Simulation summary

BiSnCu (space group P-43m) by DFT-PBEsol => single-crystal elastic constant C11 107.4 GPa, single-crystal elastic constant C12 52.28 GPa, single-crystal elastic constant C44 -0.84 GPa
La2RhS (space group Cmcm) by r²SCAN+rVV10 => L* value 73, colour parameter a* 2, b* 3, CIELAB chroma C* 4
8H-SiC (space group P63mc), Fe substituting for Si (site 1 of 4), 12.5% Fe by DD-PBE0 => calculated largest eigenvalue gap in the neighborhood of the Fermi level 0.958 eV, calculated HOMO-LUMO gap 0.958 eV [experiment: undoped SiC (8-layer polytype, P63mc): band gap 2.8 eV (optical)]
Mg2Y on Ge(110) by DFT-r2SCAN => areal energy density of the interface -1.17 J/m^2
GeSe$_{2}$ (space group Ibam) by HSE06+D3 => calculated E$_{g}$ 1.6 eV [experiment: GeSe2 (amorphous): optical gap 2.24 eV (298 K, approximate)]
TiMg$_{6}$O$_{8}$ (space group Fm-3m), point defect $\mathrm{Ti_{i}}^{0}$, 30 atoms per supercell, pure elements as reference by DFT-HSE06 (remark: doubtful: it includes the strain energy of another functional's geometry) => formation enthalpy 0.1 eV
tetragonal FeMnAs (space group P4/nmm) by r²SCAN + SOC => magnetization due to electron spin 0.74 T
AlBiTeO$_{6}$ (space group P312) by DFT-r2SCAN => net magnetization 0.0 μB/atom
NiCu$_{2}$F$_{6}$ (space group C2/m) by r²SCAN+U shifted to the HSE06 gap => direct-transition absorption onset at α = 1 × 10⁴ cm⁻¹ 4.32 eV, calculated absorption threshold measured from the band-gap energy 0.38 eV, direct-transition absorption onset at α = 10 × 10⁴ cm⁻¹ 6.55 eV, optical absorption coefficient for vertical transitions at a wavelength of 589 nm 0.00 per μm, limiting efficiency of a 0.5-micrometre-thick solar cell based on the direct absorption spectrum 0.0 %
CdAuPd$_{4}$ (space group C2/m) by DFT-r2SCAN => shear modulus 48 GPa, modulus of elasticity in tension 131 GPa
In2S5 (space group C2/m), (20-1) surface by r²SCAN+rVV10 => surface ionisation energy 6.0 eV
LiB$_{13}$C$_{2}$ (space group Imma), point defect $\mathrm{V_{C}}$ by DFT-HSE06 => (2-/-) thermodynamic transition level above the valence band edge 1.86 eV, (2-/-) thermodynamic transition level below the conduction band edge 1.53 eV
Ga$_{2}$RaSiSe$_{6}$ (space group P1), point defect $\mathrm{H_{i}}^{0}$, supercell size: 30 atoms by DFT-r2SCAN => net spin magnetization integrated over the cell 1 μB, highest spin magnetic moment among all atomic sites 0.342 μB
orthorhombic TaLaO$_{4}$ by DFT-HSE06 => electronic part of the relative permittivity (ε$_{el}$) 4.37, refractive index n 2.09, Δn 0.053, reflectance in the transparent region below the gap 0.124, high-frequency polarizability α$_{∞}$ 10.4 Å³ per formula unit [experiment: TaLaO4 (monoclinic P21/c): electronic permittivity 4.63 (ceramic, 300 K, infrared reflectivity fit)]
Zn$_{2}$CaSb$_{2}$ (space group Amm2), point defect $\mathrm{P_{Sb}}$ (8-fold site), 1 of 12 replaced by DFT-PBEsol => substitution energy E$_{sub}$ -0.3 eV
Mo$_{2}$V$_{5}$ (space group I4/mmm), under 2.5 GPa by PET-OMAD-S (machine-learned potential) => softest optical mode frequency at q = 0 (negative if unstable) 53.99 1/cm
(001)-oriented CdK$_{2}$GeSe$_{4}$ surface (space group I-42m), 10.2 Å thick film by DFT-HSE06 => calculated smallest valence-to-conduction band gap at the same k-point 0.576 eV
InCr(BF4)F2 (space group P1) by r²SCAN+U and HSE06 (remark: signs depend on the cell's orientation) => piezoelectric constant d21 1.9 pC/N, piezoelectric constant d22 5.3 pC/N, piezoelectric constant d23 -13.2 pC/N, piezoelectric constant d24 -5.2 pC/N, piezoelectric constant d25 7.8 pC/N, piezoelectric constant d26 -16.7 pC/N
BaSr2Pd (space group Cmcm) by r²SCAN+rVV10 => shear modulus 8.5 GPa, modulus of elasticity in tension 22.0 GPa, Poisson ratio 0.29, volumetric mass density 4.27 g/cc, incompressibility K 16.7 GPa, universal anisotropy index A^U 0.66
LaCuZnP2 (space group P3m1), at 600 K by DFT-r2SCAN => κ-weighted median phonon group velocity for transport along the least conductive direction 1.9 km/s, median heat-carrier lifetime in the least thermally conductive direction 6.4 ps
Sr2LaTa3O11 (space group Immm), (001) surface, ending in Sr over 2 O, from the bulk band edges by DFT-HSE06 => surface ionisation energy 7.5 eV
CdMg$_{2}$SeS$_{2}$ (space group Cmc2$_{1}$), n-type carriers by r²SCAN + SOC => peak thermoelectric power factor per relaxation time at 300 K 2.0 ×10¹⁰ W/(m K² s), peak thermoelectric power factor per relaxation time at 600 K 5.5 ×10¹⁰ W/(m K² s), peak thermoelectric power factor per relaxation time at 900 K 9.8 ×10¹⁰ W/(m K² s)
Cu$_{2}$Ni$_{2}$Sr$_{3}$As$_{4}$ (space group P-3m1) by DFT-r2SCAN => bare Drude plasma energy 2.94 eV, lowest unscreened intraband plasma energy over electric-field directions 0.21 eV, energy of the lowest-lying plasmon 14.11 eV, solar absorptivity of the opaque material 60 %, visible light transmittance of a 10 nm film 46 %, hyperbolic spectral bandwidth Δ(ħω) 0.40 eV
4H-Ag (space group P6$_{3}$/mmc) by DFT-r2SCAN => average linear thermal expansion coefficient at 300 K 20.0 ppm/°C, mean linear CTE at 300 K (full QHA) 24.0 ppm/°C, Gruneisen constant at 300 K 2.61, rate of pressure rise with temperature at constant volume at 300 K 6.1 MPa/K, relative volume increase due to zero-point motion 0.48 % of volume, equilibrium volume at 300 K 17.64 Å³/atom [experiment: volume 18.04 Å³/atom (diffraction); Ag (Fm-3m): linear thermal expansion coefficient 19.6 10⁻⁶/K (annealed), Grüneisen parameter 2.47 (thermodynamic identity)]